First-principles data

Task: estimate the r2SCAN meta-GGA result for YZnF₅ in C2/c, #15 (300 K).
Answer: lattice contribution to the thermal conductivity parallel to a 3.6 W/(m·K), κL along b 2.0 W/(m·K) and lattice part of the thermal conductivity along c 2.6 W/(m·K)

Q: What does r2SCAN+rVV10 give for RbAgZnSe₂ in Cmme, #67?
A: The computed Eg (direct) is 1.97 eV.

Task: estimate the r2SCAN meta-GGA result for LaAg₄Zn₈ in I4/mmm, #139.
Answer: R(450 nm) 59 %, R(550 nm) 73 %, R(633 nm) 70 % and R(650 nm) 71 %

Task: estimate the r2SCAN meta-GGA result for a platinum digermanide contact on cadmium telluride (110).
Answer: interface energy 0.80 J/m^2

Task: estimate the PET-OMAD-S (machine-learned potential) result for KLiTlSb in R3m, #160.
Answer: softest optical mode frequency at q = 0 (negative if unstable) 75.29 cm-1

Task: estimate the r2SCAN meta-GGA result for CuScSeS in C2/m, #12.
Answer: theoretical density 4.65 g cm⁻³, energy relative to competing phases 1 meV per atom and cohesive energy per atom 4.74 eV/atom

Q: What does GGA-PBEsol give for HgSb₄S₈ in C2/c, #15?
A: The formation energy is -0.26 eV/atom.

Q: What does r2SCAN+rVV10 give for RbBaPaS₄ in I4mm, #107?
A: The formation energy is -1.98 eV/atom.

Task: estimate the HISS result for In4GeS4 in Pa-3.
Answer: band gap calculated with HISS 2.40 eV and offset of the lowest direct gap above the band gap calculated with HISS 0.00 eV

Q: What does r2SCAN+rVV10 give for Cs3Rb4NaCl8 in R-3m?
A: The formation energy is -2.23 eV/atom.

Task: estimate the r2SCAN meta-GGA result for Sc₆Co₇Al₁₆ in Fm3̄m, #225 (remark: metallic, and in good metals electrons carry most of the heat).
Answer: B/G 1.46, longitudinal sound velocity vL 7.64 km/s, transverse wave speed cT 4.57 km/s, average sound speed v_avg 5.06 km/s, T_Debye 613 K and minimal lattice thermal conductivity (k_min) 1.5 W/(m·K)

Q: What does GGA-PBEsol give for the Heusler MnFe₂Al (110) surface in Fm3̄m, #225 (4.0 Å thick) (remark: not the ground state)?
A: The E_surf is 2.63 J/m^2.

Q: What does HSE06 + spin-orbit coupling give for p-type transport in SrSi₇P₁₀ in P1, #1?
A: The maximum S²σ/τ at 300 K is 9.2 ×10¹⁰ W/(m K² s), the maximum S²σ/τ at 600 K is 15 ×10¹⁰ W/(m K² s) and the maximum S²σ/τ at 900 K is 16 ×10¹⁰ W/(m K² s).

Task: estimate the r2SCAN meta-GGA result for ThOs₂SiC in Cmcm, #63.
Answer: shear modulus G 93 GPa and Young modulus 245 GPa

Q: What does TM give for Rh₆CuNiAl₄ in I4/mmm, #139 (remark: doubtful: it includes the strain energy of another functional's geometry)?
A: The formation energy is -0.70 eV/atom.

Q: What does r2SCAN meta-GGA give for ordered CuIn₀.₅Al₀.₅Se₂ in I4̄, #82?
A: The me* (DOS) is 0.11 m_e, the 300 K effective density of conduction-band states NC is 9e+17 per cm³, the energy difference between the first and second conduction bands is 1.49 eV, the hole effective mass is 1.0 m_e, the effective hole mass for density of states calculations is 2.3 m_e and the VB effective density of states at 300 K is 9e+19 per cm³.

Q: What does r2SCAN+U+rVV10 give for MnCrI4 in C2/m?
A: The depth of the opposite-spin VBM below the overall VBM is 1.09 eV and the E_CBM(opposite spin) − E_CBM is 1.63 eV.

Task: estimate the r2SCAN+rVV10 result for ordered In₀.₇₅Al₀.₂₅Sb in I4̄2m, #121 (600 K).
Answer: heat-carrier mean free path (median) 140 nm, median group velocity vg of the heat carriers 2.0 km/s and median phonon scattering time for heat-carrying modes 73 ps

Q: What does GGA-PBEsol give for GaBNP in P3m1, #156?
A: The computed band gap is 0.44 eV.

Task: estimate the SCAN+rVV10 result for Fe₃Ge in Pm3̄m, #221 (under uniaxial strain of +2% in the [001] direction).
Answer: atomic volume 12.1 Å³ per atom
In experiments on unstrained Fe3Ge (P63/mmc), the volume is 12.21 Å³/atom (diffraction).

Q: What does r2SCAN+rVV10 give for Al₀.₅₂Ca₀.₃₅Si₀.₁₃O₁.₃₉ glass (remark: a learned potential made the glass)?
A: The harmonic phonon specific heat at 500 K is 0.937 J/(g K) and the harmonic phonon specific heat at 600 K is 0.981 J/(g K).

Q: What does HSE06 hybrid DFT give for Na₃AlV₂O₈ in P3̄m1, #164?
A: The computed Eg (direct) is 4.84 eV and the computed E_gap with SO coupling is 4.83 eV.

Q: What does r2SCAN meta-GGA give for Sc3Pd2Ag3 in P-62m?
A: The density of states at the Fermi level is 0.74 per eV per atom.

Task: estimate the r2SCAN+rVV10 result for C₆H₁₅NO₄ in C2, #5.
Answer: distance between the nearest hydrogen and oxygen atoms 0.99 angstrom, distance between the nearest hydrogen and nitrogen atoms 1.02 angstrom, distance between the nearest carbon and hydrogen atoms 1.09 angstrom and distance between the nearest carbon and oxygen atoms 1.26 angstrom

Task: estimate the r2SCAN meta-GGA result for BaTm2O4 in Pnma.
Answer: elastic stiffness constant C44 69.1 GPa, elastic stiffness constant C55 68.9 GPa and elastic stiffness constant C66 63.5 GPa

Task: estimate the r2SCAN meta-GGA result for SrAu₂SiS₄ in I222, #23.
Answer: formation energy -0.95 eV/atom

Q: What does r2SCAN+rVV10 give for a film of LaPb₃(100) [Pm3̄m] on Zr₃GeO₈(001) [I4̄2m]?
A: The shortest film–substrate distance is 2.28 angstrom and the interfacial dipole shift is -1.83 eV.

Q: What does r2SCAN+rVV10 with HSE06 band edges give for a Te-on-Zn antisite defect in MgZn₂Te₃ in Cc, #9 (Wyckoff position 4a (0.0, 0.25, 0.5))?
A: The 0–0 transition energy for hole capture starting from charge state -1 is 1.47 eV, the reorganization energy for hole capture by the q = -1 defect is 0.70 eV, the ⟨ħω⟩ (h⁺ capture, initial q = -1) is 12 meV, the lower bound on the Huang–Rhys factor S for hole capture in charge state -1 is 60.1, the crossing-point barrier for nonradiative multiphonon hole capture by the center in charge state -1 is 0.21 eV and the luminescence band maximum for radiative capture of a hole by the defect with charge -1 is 0.77 eV.

Q: What does HSE06 hybrid DFT give for BaAuIn₂Si in I4mm, #107?
A: The computed band gap is 0.00 eV.

Task: estimate the r2SCAN+rVV10 result for AgCuAs2Se4 in Fmm2.
Answer: Re(ε) at 633 nm -7.0 and absorptive part ε2 of the complex permittivity for 633 nm light 14

Q: What does r2SCAN meta-GGA give for Rb2SrPuO4 in P2/m?
A: The average electron effective mass is 4.10 m_e.

Task: estimate the GGA-PBEsol result for Lu₂BiSbO₆ in R3, #146 (remark: without LO-TO splitting).
Answer: highest Γ-point phonon frequency 642 cm-1